{"compound": "orthorhombic ScCuBe4", "space_group": "No. 65", "method": "DFT-r2SCAN", "magnetization M [μB per atom]": 0.00}
{"compound": "cubic Al4SbP3", "space_group": "No. 215", "method": "DFT-PBEsol", "maximum zone-centre phonon frequency ω_max of the modelled cell [cm^-1]": 403.7, "energy relative to the composition-weighted average of AlP and AlSb in their F-43m forms [meV/atom]": 59.32}
{"compound": "bcc Rb", "system": "(001) biaxial strain, ε_∥ = +1.6%, ε_⊥ = 0", "method": "DFT-PBEsol", "electrical resistivity at 300 K [μΩ cm]": 16.2, "observed": "unstrained Rb (bcc, Im-3m): resistivity 12.5 μΩ cm (293.15 K)"}
{"compound": "rhombohedral Be3TaBO7", "space_group": "No. 160", "method": "DFT-r2SCAN", "d_h [pC/N]": 1.2, "minimum principal piezoelectric strain coefficient for a field along the polar axis [pC/N]": -0.5, "maximum shear-mode piezoelectric charge coefficient [pC/N]": 2.4, "max. thickness-shear k² [%]": 0.6}
{"compound": "tetragonal TiAgIr2", "space_group": "No. 123", "system": "in the unit cell of TiAgAl2", "method": "DFT-PBE", "lowest zone-center optical phonon frequency (negative if imaginary) [cm^-1]": -60.81}
{"compound": "monoclinic Fe2SeS3", "space_group": "No. 6", "method": "DFT-r2SCAN", "electronic part of the relative permittivity at the r²SCAN level": 16.24}
{"compound": "LiCaGa2", "space_group": "F-43m", "method": "PET-MAD-S 1.6 (machine-learned potential)", "lowest zone-center optical phonon frequency (negative if imaginary) [cm^-1]": 121.2}
{"compound": "tetragonal CaIrSi3", "space_group": "No. 107", "method": "DFT-PBEsol", "V/N [Å^3/atom]": 17.1}
{"compound": "hexagonal KBaZn2P2", "space_group": "No. 194", "system": "without spin polarization", "method": "DFT-r2SCAN", "bulk modulus B [GPa]": 47}
{"compound": "cubic LiAu2Al", "space_group": "No. 225", "method": "PET-OMAD-S (machine-learned potential)", "remark": "without LO-TO splitting", "highest Γ-point phonon frequency [cm^-1]": 378}
{"compound": "orthorhombic Sr2PbO4", "space_group": "No. 55", "method": "DFT-HSE06", "V/N [Å^3/atom]": 15.6, "observed": "volume 15.47 Å³/atom (diffraction)"}
{"compound": "orthorhombic CdHgZnTe3", "space_group": "No. 44", "method": "Stillinger-Weber (force field)", "lowest zone-center optical phonon frequency (negative if imaginary) [cm^-1]": 48.47}
{"compound": "tetragonal RhCuAl4", "space_group": "No. 97", "method": "DFT-PBEsol", "lowest zone-center optical phonon frequency (negative if imaginary) [cm^-1]": 143.2, "phonon-limited in-plane resistivity ρ_ab at 300 K [μΩ cm]": 13.64, "phonon resistivity ρ_ph parallel to c at T = 300 K [μΩ cm]": 22.89, "electron-phonon interaction constant lambda": 0.566, "mean free path l_e of conduction electrons at 300 K [nm]": 7.019}
{"compound": "tetragonal AlBP2", "space_group": "No. 115", "method": "PBE+D3(BJ)", "effective mass of electrons [m_0]": 0.45}
{"compound": "LaCuO3", "space_group": "Pm-3m", "method": "DFT-r2SCAN", "formation energy [eV/atom]": -2.25}
{"compound": "trigonal NaSc(SO4)2", "space_group": "No. 143", "method": "r2SCAN+rVV10", "lowest optical phonon frequency at Γ [cm^-1]": 63, "wavenumber of the highest vibrational mode at the Brillouin zone center with TO–LO splitting [cm^-1]": 1360}
{"compound": "cubic Pd3In", "space_group": "No. 221", "method": "DFT-r2SCAN", "electrical resistivity at 300 K [μΩ cm]": 9.9}
{"compound": "cubic VO", "space_group": "No. 221", "method": "DFT (LDA)", "remark": "without LO-TO splitting", "highest Γ-point phonon frequency [cm^-1]": 588}
{"compound": "rock-salt SrSe", "space_group": "No. 225", "system": "shear strain of +2.25% between the [001] and [110] directions", "method": "GW (G0W0@PBEsol)", "theoretical band gap [eV]": 3.37, "observed": "unstrained SrSe (NaCl type, Fm-3m): band gap 3.81 eV (single crystal, 2 K, indirect, X conduction band to Gamma valence band)"}
{"compound": "fluorite-type FeF2", "method": "DFT-PBE", "density ρ [g/cm³]": 4.65, "energy relative to competing phases [meV/atom]": 172, "E_coh per atom [eV/atom]": 4.20, "observed": "FeF2 (P42/mnm): cohesive energy 4.29 eV per atom (heats of formation); FeF2 (rutile, P42/mnm): density 4.28 g/cm³"}
{"compound": "trigonal GaAlN2", "space_group": "No. 156", "method": "r2SCAN+rVV10", "magnetization M [μB per atom]": 0.00}
{"compound": "KCuBr2", "space_group": "Pa-3", "system": "no spin", "method": "DFT-r2SCAN", "formation energy [eV/atom]": -1.13}
{"compound": "trigonal TlTe", "space_group": "No. 164", "method": "r2SCAN with spin-orbit coupling", "E_inv (r2SCAN, negative for inverted bands) [eV]": -1.18}
{"compound": "tetragonal WMo2Pt", "space_group": "No. 123", "method": "DFT-PBE", "formation energy [eV/atom]": -0.07}
{"compound": "Al(OH)F2", "space_group": "I41/amd", "method": "DFT-r2SCAN", "density ρ [g/cm³]": 2.32, "energy relative to competing phases [meV/atom]": 8, "E_coh per atom [eV/atom]": 5.04}
{"compound": "rhombohedral AgCuAl2", "space_group": "No. 160", "method": "DFT-PBEsol", "θ_D from elastic constants [K]": 352.0}
{"compound": "NiCuGa", "space_group": "P3m1", "method": "DFT-PBEsol", "electrical resistivity at 300 K [μΩ cm]": 9.1}
{"compound": "Rb2AgNiF6", "space_group": "I4/mmm", "method": "r2SCAN+U", "density ρ [g/cm³]": 4.96, "energy relative to competing phases [meV/atom]": -7}
{"compound": "zinc-blende BeSe", "system": "ε_[111] = +0.75%, uniaxial", "method": "PET-OMAD-S+D3(BJ) (machine-learned potential)", "energy difference ΔE with respect to the unstrained lattice [meV/atom]": 0.422, "tension-positive uniaxial stress [GPa]": 1.147}
{"compound": "tetragonal K2BaO2", "space_group": "No. 122", "method": "DFT-r2SCAN", "magnetization M [μB per atom]": 0.00}
{"compound": "cubic Cs2ReBr6", "space_group": "No. 225", "system": "spins: c", "method": "r2SCAN with spin-orbit coupling", "electronic band gap (r2SCAN meta-GGA, SOC included) [eV]": 1.70}
{"compound": "orthorhombic CaTiO3", "space_group": "No. 62", "method": "DFT (LDA)", "density ρ [g/cm³]": 4.23, "observed": "density 4 g/cm³"}